Computed values

When orthorhombic palladium zinc sulfide (Pd8Zn2S) in Immm, no. 71 is calculated with r²SCAN, the mean atomic volume is 14.8 Å³/atom. We ran PET-OMat-S (machine-learned potential) on Mg6PtGa2 in P-62m and found that its elastic stiffness coefficient c44 is 26.10 GPa, its νH is 0.271, its aggregate compressional wave velocity VP is 4.512 km/s, its polycrystalline shear wave velocity is 2.530 km/s and its θD^el is 311.3 K. When cubic niobium oxide (NbO) in Pm-3m, no. 221 (-1.5% strain applied along the [111] axis) is calculated with PET-OMAD-S (machine-learned potential), the strain energy per atom is 2.145 meV atom⁻¹ and the axial stress under uniaxial loading (tensile positive) is -3.645 GPa. When hole carriers in orthorhombic hafnium tin oxide (HfSnO4) in Cmmm, no. 65 is calculated with HSE06 with spin–orbit coupling, the (S²σ/τ)_max at T = 300 K is 5.3 ×10¹⁰ W/(m K² s), the (S²σ/τ)_max at T = 600 K is 15 ×10¹⁰ W/(m K² s) and the (S²σ/τ)_max at T = 900 K is 30 ×10¹⁰ W/(m K² s). We ran r²SCAN on monoclinic MgTe3O8 in C2/c, no. 15 and found that its mean Bader effective charge QB of Mg is 1.80 e, its mean Bader effective charge QB of Te is 2.78 e and its mean Bader effective charge QB of O is -1.27 e. We ran r²SCAN on hexagonal strontium manganese germanide (SrMnGe3) in P63/mmc, no. 194 and found that its average atomic basin volume of strontium from Bader analysis is 17.5 Å³, its average atomic basin volume of manganese from Bader analysis is 12.9 Å³ and its average atomic basin volume of germanium from Bader analysis is 22.9 Å³. When NaTlPdF6 in P42nm is calculated with r2SCAN shifted to the HSE06 gap, the static refractive index n(0) is 1.63, the high-frequency dielectric constant is 2.67, the index of refraction at 589 nm is 1.68, the Δn (long-wavelength limit) is 0.031, the Δn(589 nm) is 0.025 and the constringence is 18. We ran r2SCAN+rVV10 on monoclinic CaN2F2 in C2/m, no. 12 and found that its intralayer electron effective mass is 2.7 m_e, its me* (DOS) is 8.7 m_e, its effective conduction band density of states (300 K) is 6.5e+20 cm^-3, its energy distance from the lowest conduction band to the next is 0.43 eV, its hole mass is 15 m_e and its hole eff. mass (in-plane) is 14 m_e. When a niobium substitutional on zirconium in monoclinic zirconium tin selenide (Zr3Sn2Se8) in C2/m, no. 12 (4h site at (0, 0.26, 0.5)) is calculated with r2SCAN+rVV10 with HSE06 band edges, the no. of unpaired e⁻ (charge +1) is 0.00, the no. of unpaired e⁻ (charge 0) is 1 and the no. of unpaired e⁻ (charge -1) is 2. When NbCr3C4 in Pm-3m is calculated with PBEsol, the bulk elastic modulus is 240 GPa. We ran r²SCAN on β-Y(BH4)3 and found that its principal component of the electric field gradient at the yttrium site is 0.00 ×10²¹ V/m², its principal component of the electric field gradient at the boron site is -0.043 ×10²¹ V/m², its EFG asymmetry (B) is 0.00, its absolute value of eQV_zz/h at the boron nucleus is 0.042 MHz, its highest NQR transition frequency for B is 0.021 MHz and its principal component of the electric field gradient at the hydrogen site is 1.73 ×10²¹ V/m². We ran HSE06 on CsTbS2 in P63/mmc (remark: 4f levels left out) and found that its computed smallest direct band-gap energy Eg,dir is 3.69 eV and its computed energy gap including spin-orbit interaction is 3.01 eV. We ran Boltzmann equation in r2SCAN on monoclinic KSiH3 in P21/m, no. 11 and found that its ⟨Γ/ω⟩ (phonon BTE, r2SCAN, 300 K) is 14.25 %. We ran r²SCAN on orthorhombic lanthanum nickel germanide (La2Ni2Ge3) in Cmcm, no. 63 and found that its interband ε2 averaged over 800–2500 nm is 28. When monoclinic Ca-Au-Zn compound Ca8AuZn2 in Cm, no. 8 is calculated with r²SCAN, the E above hull is 77 meV atom⁻¹, the E_coh is 2.29 eV per atom, the ρ is 2.88 g/cm^3 and the SOC-corrected formation energy is -0.203 eV per atom. When orthorhombic Na3Am2(BO3)3 in Amm2, no. 38 is calculated with HSE06, the computed bandgap is 3.13 eV. When amorphous In62Al16Ga15Sn7 oxide is calculated with r2SCAN+rVV10 (remark: a learned potential made the glass), the cv (harmonic, 100 K) is 0.172 J/g·K, the cv (harmonic, 150 K) is 0.255 J/g·K, the cv (harmonic, 200 K) is 0.320 J/g·K, the cv (harmonic, 250 K) is 0.369 J/g·K, the cv (harmonic, 300 K) is 0.405 J/g·K and the cv (harmonic, 400 K) is 0.451 J/g·K. When monoclinic NaAlGe2P4(1 1 0) surface in Pc, no. 7 is calculated with r²SCAN (remark: may be polar), the surface energy γ is 0.58 J m⁻². We ran r²SCAN on monoclinic Mg-Ag-Sn compound Mg2AgSn in P21/m, no. 11 and found that its electronic DOS at the Fermi energy is 0.26 per eV per atom. We ran r2SCAN+U on monoclinic sodium uranium chloride (NaUCl5) in C2/c, no. 15 and found that its E above hull is 38 meV atom⁻¹ and its ρ is 3.28 g/cm^3. When wurtzite ZnS in P63mc is calculated with PET-OMat-S (machine-learned potential), the mean atomic volume is 20.2 Å³/atom. Experimentally, it has a volume of 19.81 Å³/atom (diffraction). When tetragonal lanthanum manganese silicide (LaMn2Si2) in I4/mmm, no. 139 (double counting: fixed, kelvin: 600) is calculated with r2SCAN+DMFT at 600 K with a fixed double counting, the spectral weight on magnetic ions normalised to the total at the poorer edge of the DMFT energy gap, assigned 0 if there is no gap or a broad band sets it is 0.00 %. When TiNi5Al2 in Cmmm is calculated with r²SCAN, the formation enthalpy is -0.47 eV per atom. We ran r2SCAN with spin–orbit coupling on BaCu2S2 in Fddd and found that its spin splitting of the valence band is 0.00 meV, its spin-splitting parameter α of the valence band is 0.00 eV Å, its energy separation of the spin-split conduction bands is 0.00 meV and its SOC-induced spin-splitting parameter α (conduction band) is 0.00 eV Å.